Measured properties

composition, source, volume of the unit cell
"PbVO3 (tetragonal perovskite, P4mm, Z = 1, neutron powder diffraction)", lab-measured, "67.67 Å³, or 13.53 Å³ per atom"
"YbB12 (cubic UB12-type, Fm-3m, 52 atoms per cell, quoted from earlier work)", lab-measured, "416.7 Å³, or 8.01 Å³ per atom"
"Eu2Re6S11 (R-3c, hexagonal axes, Z = 6, diffraction)", lab-measured, "2228 Å³, or 19.55 Å³ per atom"
"Bi6Te10Pb (R-3m, hexagonal axes, Z = 3, diffraction)", lab-measured, "1721 Å³, or 33.75 Å³ per atom"
"FeBr2 (CdCl2 type, R-3m, hexagonal axes, Z = 3, 723 K)", lab-measured, "243.9 Å³, or 27.10 Å³ per atom"
"Bi4S3 (ikunolite, R-3m, hexagonal axes, Z = 3, natural mineral, about 8% of S replaced by Se)", lab-measured, "584.5 Å³, or 27.83 Å³ per atom"
"Pb2ClOF (Cmme, 20 atoms per cell, diffraction)", lab-measured, "412.3 Å³, or 20.61 Å³ per atom"
"Ti3Sn (D0_19, P63/mmc, Z = 2)", lab-measured, "144.5 Å³, or 18.06 Å³ per atom"
"C12HF10N (C2, Z = 2, 130 K, diffraction)", lab-measured, "551.1 Å³, or 11.48 Å³ per atom"
"Eu2MgSi2O7 (P-421m, Z = 2, 295 K, powder XRD)", lab-measured, "332.1 Å³, or 13.84 Å³ per atom"
"ThAl2 (P6/mmm, Z = 1, diffraction)", lab-measured, "69.4 Å³, or 23.13 Å³ per atom"
"SrZrO3 (cubic perovskite, Pm-3m, 5 atoms per cell, 1500 K)", lab-measured, "72.01 Å³, or 14.40 Å³ per atom"
"Cs2NaLaCl6 (Fm-3m, 40 atoms per cell, X-ray powder diffraction)", lab-measured, "1328 Å³, or 33.21 Å³ per atom"
"Ce15B8N25 (R-3c, hexagonal axes, 288 atoms per cell, diffraction)", lab-measured, "3852 Å³, or 13.38 Å³ per atom"
"BaTiO3 (cubic, Pm-3m, Z = 1, phase above 120 C)", lab-measured, "64.44 Å³, or 12.89 Å³ per atom"
"H3C2SN3O (P-1, Z = 6, 296 K, diffraction)", lab-measured, "688.7 Å³, or 11.48 Å³ per atom"
"CaPtF6 (R-3, hexagonal axes, 24 atoms per cell, diffraction)", lab-measured, "351.5 Å³, or 14.64 Å³ per atom"
"LiMgSb (MgAgAs type, F-43m, Z = 4)", lab-measured, "287.5 Å³, or 23.96 Å³ per atom"
"Rb2GdGaSi4O12 (C2/c, Z = 8, 293 K, diffraction)", lab-measured, "2465 Å³, or 15.41 Å³ per atom"
"NaTl (NaTl type, Fd-3m, Z = 8, Guinier X-ray diffraction)", lab-measured, "418.8 Å³, or 26.18 Å³ per atom"
"N2H14CuC6O5 (C2/c, 112 atoms per cell, 193 K, diffraction)", lab-measured, "959.1 Å³, or 8.56 Å³ per atom"
"PbSe2 (I4/mcm, Z = 4, powder X-ray diffraction)", lab-measured, "318.2 Å³, or 26.51 Å³ per atom"
"Ca (cubic, Fm-3m, 4 atoms per cell)", lab-measured, "173.4 Å³, or 43.34 Å³ per atom"